Computed values

Formula; Symmetry; Case; Theory; Result; experimental value
zircon-type DyVO4; -; -; optB88-vdW; volume 13 Å³ per atom; volume = 13.42 Å³/atom (diffraction)
LaGeBi; Cmcm; (131) surface; r²SCAN; surface energy 0.7 J/m²; -
LaOsSi; P4/nmm; -; r²SCAN; "colour CIELAB (L*) 71; colour CIELAB (a*) 0.00; colour CIELAB (b*) 1; colour CIELAB (C*) 1"; -
Zn2GaAl intermetallic; #166; -; r2SCAN+rVV10; volume 15 Å³ per atom; -
Cs2P2SO5; #44; biaxially strained by +2% in the (001) plane; HISS; computed band gap 6.3 eV; -
chromium bismuth oxide CrBiO4; #15; -; r²SCAN; lowest optical phonon at the zone centre (negative if imaginary) 49.76 cm⁻¹; -
V3MoCr2; P4/mmm; -; r²SCAN; "elastic constant (C11) 308 GPa; elastic constant (C12) 65.2 GPa; elastic constant (C13) 82.7 GPa; elastic constant (C33) 300 GPa; elastic constant (C44) 45.3 GPa; elastic constant (C66) 49.5 GPa"; -
magnesium vanadium oxide MgVO3; #63; -; r2SCAN+U; largest spin moment within a sphere 0.72 μB; -
CaHfTeO6; #163; -; r²SCAN; "quadrupole coupling size (Hf) 1784 MHz; highest NQR line (Hf) 382 MHz; field gradient Vzz (Te) 1.64 ×10²¹ V/m²; field gradient's asymmetry (Te) 0.00; field gradient Vzz (O) 10.1 ×10²¹ V/m²; field gradient's asymmetry (O) 0.23"; -
NaBaCe2(CO3)4F; P63/mmc; -; r2SCAN+U; formation energy -2.6 eV per atom; -
AuCl; P42/ncm; -; r2SCAN+rVV10; "energy above hull 18 meV/atom; cohesive energy 2.86 eV/atom; density 7.95 g/cm³; formation energy with spin-orbit coupling -0.273 eV/atom"; "AuCl (I41/amd): cohesive energy = 129.2 kcal/mol (298 K), density = 7.8 g/cm³ (293 K, pycnometry); AuCl (orthorhombic): formation enthalpy = -35 kJ/mol (298.15 K)"
titanium tantalum tungsten nitride Ti2TaWN2; #99; -; r²SCAN; computed band gap 0.0 eV; -
B19 VPt; Pmma; +1.5% uniaxial strain along [001]; MEAM (force field); lowest optical phonon at the zone centre (negative if imaginary) 85.58 cm⁻¹; -
MgIn12Bi7 intermetallic; #148; -; r2SCAN+rVV10; resistivity times mean free path along worst axis 30.8 ×10⁻¹⁶ Ω m²; -
yttrium scandium iridium telluride Y3Sc3IrTe2; #157; N(i)[0] center, calculated in a cell of 27 atoms; HSE06; density of states within about 0.4 eV of the Fermi level 0.553 states/eV per atom; -
barium tin niobium oxide Ba6SnNb4O18; #166; T/K = 600; r²SCAN; "median free path (heat carriers) 14 nm; median speed (heat carriers) 2.7 km/s; median lifetime (heat carriers) 4.3 ps"; -
bilayer MgI2; -; -; r2SCAN+rVV10; "work of separation 0.181 J/m²; shear stiffness 8.28 GPa/nm; gap between the layers' outermost nuclei 3.56 Å"; -
CuBiSb; I4mm; on the lattice of CuInSb; r2SCAN+D3(BJ); density of states within about 0.2 eV of the Fermi level 0.529 states/eV per atom; -
Cs3(CO3)Cl; #167; -; r2SCAN+rVV10; "density 4.00 g/cm³; energy above competing phases 60 meV/atom; cohesive energy 4.45 eV/atom"; -
zinc-blende CdTe; F-43m; Cd on Te's site; HSE06; emission width at 300 K (hole capture at charge +1) 0.39 eV; -
calcium magnesium rhodium oxide Ca2MgRhO6; #14; -; r²SCAN; "elastic constant (C44) 90.4 GPa; elastic constant (C55) 74.0 GPa; elastic constant (C66) 76.4 GPa; elastic constant (C15) -3.5 GPa; elastic constant (C25) 2.1 GPa; elastic constant (C35) -3.9 GPa"; -
Ti12Sb3Te; Pmmm; -; r²SCAN; "field gradient Vzz (Te) -0.79 ×10²¹ V/m²; field gradient's asymmetry (Te) 0.15"; -
magnesium tin fluoride MgSnF6; #149; -; r²SCAN; "computed least direct gap 6.25 eV; computed band gap with spin-orbit coupling 6.12 eV"; -
LiCa6Ni2 intermetallic; #71; -; PBEsol+DMFT at 600 K with a fixed double counting, paramagnetic; "paramagnet's gap by DMFT 0.0 eV; mass enhancement by DMFT 1.06; electronic heat capacity coefficient γ by DMFT, per formula unit 15.9 mJ/(mol K²); largest instantaneous local moment along one axis by DMFT 0.86 μB; paramagnet's largest lasting local moment along one axis by DMFT 0.06 μB"; -